Simulation summary

r2SCAN run on La3Pd7As4 [C2/m] finished: atomic volume = 19.6 Å³ per atom
PBEsol run on CoPd3 [P4/mmm], +1% (001) biaxial strain finished: atomic volume = 13.7 Å³ per atom
HSE06+D3 run on HgCdPo2 [Pnma] finished: atomic volume = 34.1 Å³ per atom
PET-OMat-S (machine-learned potential) run on HfZrMoRh [P4mm], under an applied pressure of 9 GPa finished: atomic volume = 17.1 Å³ per atom
r2SCAN+SOC run on CuGeP2 [I-42d] finished: atomic volume = 18.6 Å³ per atom
r2SCAN0 run on alpha-Zn3V2O8 finished: atomic volume = 10.9 Å³ per atom
HSE06 run on K2PbMnV2O8 [P-3m1] finished: atomic volume = 14.5 Å³ per atom
r2SCAN run on Li5MgHf18N24 [Cm] finished: atomic volume = 11.2 Å³ per atom
PBEsol run on ZnGaAlO4 [I-4] finished: atomic volume = 12.4 Å³ per atom
HSE06 run on ScGa15O24 [R3] finished: atomic volume = 9.8 Å³ per atom
r2SCAN+rVV10 run on Ga2AlAs3 [I-4m2] finished: atomic volume = 22.6 Å³ per atom
optB86b-vdW run on Sc2RuAu [Fm-3m] finished: atomic volume = 17.6 Å³ per atom
r2SCAN run on UAl4C4 [I4/m] finished: atomic volume = 12.1 Å³ per atom
r2SCAN+U run on Co(VO)2(PO4)2·4H2O [P-1] finished: atomic volume = 9.7 Å³ per atom [expt.: V2CoP2H8O14 (I4/m): volume 9.71 Å³/atom (293 K, diffraction)]
r2SCAN run on Tb3Co3Ga [Cmcm] finished: atomic volume = 19.2 Å³ per atom
r2SCAN run on Zn0.375Mg0.625TiO3 [R-3], random alloy finished: atomic volume = 10.3 Å³ per atom